- alpha-potassium tetrabromozincate: r²SCAN+rVV10 volume 31.9 Å³ per atom [observed: volume = 33.26 Å³/atom (291 K, diffraction)]
- MnTlLi2Cl8 (#2): r²SCAN+U volume 23.5 Å³ per atom